DFT results

We ran r2SCAN+rVV10 on Li3Bi5(PO4)6 [P1] and found that its mean atomic volume is 13.1 Å3/atom. When half-Heusler lithium zinc arsenide [No. 216] is calculated with PBEsol, the mean atomic volume is 17.0 Å3/atom. We ran PET-OMAD-S (machine-learned potential) on SrLiBiTe3 [No. 11] and found that its mean atomic volume is 31.9 Å3/atom. We ran optB88-vdW on RuNiIr [No. 107] and found that its mean atomic volume is 13.2 Å3/atom. We ran HSE06 on ordered InAs0.8Sb0.2 [No. 160] and found that its mean atomic volume is 29.8 Å3/atom. When AcCuTeO6 [No. 149] is calculated with r²SCAN, the mean atomic volume is 13.9 Å3/atom. When In2Te5 [I4/m] is calculated with r²SCAN, the mean atomic volume is 36.1 Å3/atom. When In2Te5 (C2/c) is measured, the volume is 35.19 Å³/atom (diffraction). When W3TaS6Se2 [No. 156] is calculated with rVV10, the mean atomic volume is 19.6 Å3/atom. When ZrTiGe [No. 189] (pressure: 10 GPa) is calculated with vdW-DF2, the mean atomic volume is 18.4 Å3/atom. We ran r²SCAN on Sn2Si4GeC [Pm] (at 6 GPa) and found that its mean atomic volume is 19.6 Å3/atom. When SrSb2Te2Se8 [No. 20] (spin-unpolarized) is calculated with r²SCAN, the mean atomic volume is 31.8 Å3/atom. We ran r²SCAN on Mg3HfZr12 [No. 123] and found that its mean atomic volume is 22.7 Å3/atom. When rubidium chloride (RbCl) [No. 160] is calculated with LDA, the mean atomic volume is 32.3 Å3/atom. As measured, RbCl (Fm-3m) has a volume of 35.63 Å³/atom (diffraction). We ran r2SCAN+rVV10 on AgHg2InSe4 [Cm] and found that its mean atomic volume is 28.1 Å3/atom. We ran r²SCAN on HfTi14Sn4TcO40 [No. 2] and found that its mean atomic volume is 10.9 Å3/atom. We ran r²SCAN on Sc4ZrNi5 [No. 123] and found that its mean atomic volume is 15.8 Å3/atom. We ran r²SCAN on La4Pt [No. 87] and found that its mean atomic volume is 33.3 Å3/atom. We ran r²SCAN on AgBi2F11 [No. 72] and found that its mean atomic volume is 15.7 Å3/atom. We ran r²SCAN on Li2AmO3 [No. 65] and found that its mean atomic volume is 12.2 Å3/atom. We ran rev-vdW-DF2 on As4Se2S3 [No. 15] (uniaxial strain ∥ [100]: -2.4%) and found that its mean atomic volume is 24.7 Å3/atom. We ran r²SCAN on Ag3CuSe2 [No. 72] and found that its mean atomic volume is 20.4 Å3/atom. We ran r2SCAN+rVV10 on SbCl4F [No. 82] and found that its mean atomic volume is 26.4 Å3/atom. When calcium pyroarsenate (Ca2As2O7) [No. 227] is calculated with r²SCAN, the mean atomic volume is 10.8 Å3/atom. When Na2TlIrF8 [No. 65] is calculated with r²SCAN, the mean atomic volume is 14.3 Å3/atom. We ran r²SCAN on In5N2P2Sb [No. 160] (pressure: 4 GPa) and found that its mean atomic volume is 21.9 Å3/atom. We ran r²SCAN on Ba2Zn2SiN4 [No. 15] and found that its mean atomic volume is 15.2 Å3/atom. When ZrTa3Si4Te4 [I4mm] (+2.4% biaxial strain in the (001) plane) is calculated with r2SCAN+D3(BJ), the mean atomic volume is 21.8 Å3/atom. We ran r²SCAN on Ta3ZnN [No. 63] and found that its mean atomic volume is 14.1 Å3/atom. We ran vdW-DF-cx on SbLaO3 [R3m] and found that its mean atomic volume is 20.7 Å3/atom. We ran PBEsol on niobium diarsenide (NbAs2) [No. 12] and found that its mean atomic volume is 17.7 Å3/atom. As measured, it has a volume of 18.01 Å³/atom (295 K, diffraction). We ran r²SCAN on BaCu2In [No. 194] and found that its mean atomic volume is 25.1 Å3/atom. We ran r2SCAN+U on Cs4KPu3O12 [I4/m] and found that its mean atomic volume is 17.8 Å3/atom.